DFT results

| Crystal | Symmetry | Case | Functional | Remark | Result | expt. |
|---|---|---|---|---|---|---|
| V2Cs2Br5F | Amm2 | - | r2SCAN+U | - | volume 31.2 Å³/atom | - |
| (NO2)AgF6 | R-3 | - | r2SCAN+rVV10 | - | formation energy -0.77 eV/atom | - |
| ZnMn2Ca3P4 | P3m1 | - | HSE06 | - | calculated band gap 0.40 eV | - |
| IrO2 | P42/mnm | - | LDA | - | volume 10.3 Å³/atom | volume 10.68 Å³/atom (diffraction) |
| CuYCs2Sb2 | P-4m2 | - | r2SCAN | - | density 4.99 g/cm³; energy above competing phases 89 meV/atom; cohesive energy 3.08 eV/atom | - |
| MgGeO2(OH)2 | Fdd2 | - | r2SCAN+rVV10 | - | formation energy -1.91 eV/atom | - |
| Be3H4ClF | P1 | - | r2SCAN | - | electronic permittivity by r2SCAN 2.43 | - |
| Cd2MgS3 | P3m1 | P substituting for S (next to 1 Cd and 3 Mg), 1 in 12 | HSE06 | - | calculated widest gap near the Fermi level 2.044 eV; calculated gap between filled and empty levels 0.000 eV; net spin moment of the cell 1 μB; largest spin moment on one atom 0.313 μB | - |
| Rh3Ti | Pm-3m | - | PET-OMat-S (machine-learned potential) | - | volume 14.2 Å³/atom | volume 13.96 Å³/atom (diffraction) |
| lead indium niobate | Amm2 | - | r2SCAN | - | electron effective mass 0.97 m_e | - |
| BaPbF6 | R-3 | - | r2SCAN+rVV10 | - | magnetic moment 0.00 μB/atom | - |
| HfCaN2 | P4/nmm | - | HSE06 | - | calculated band gap 2.89 eV | - |
| hcp strontium | P63/mmc | - | PBEsol | - | density of states within about 0.2 eV of the Fermi level 1.369 states/eV per atom; mean Fermi velocity 2.466 10⁵ m/s; shear modulus (Hill average) 6.59 GPa; Young's modulus (Hill average) 16.71 GPa; elastic constant C11 21.28 GPa; elastic constant C12 10.79 GPa | Sr (Fm-3m): shear modulus 6.03 GPa; Sr (fcc, Fm-3m): Young's modulus 16 GPa |
| beryllium oxide | F-43m | - | PBEsol | without LO-TO splitting | highest zone-center phonon 726 cm-1 | BeO (bromellite, P63mc): highest zone-centre phonon 1097 cm⁻¹ (Raman) |
| BaTa2O6 | Pbam | - | PBE | - | formation energy -3.01 eV/atom | - |
| Ni3Ta3BP2 | P-62m | - | r2SCAN | the magnetic order is undecided | largest atomic moment 0.08 μB; magnetisation 0.05 T; size of the spin polarisation at Fermi level 21 %; lead of parallel spins over the best other order 1 meV per magnetic atom | - |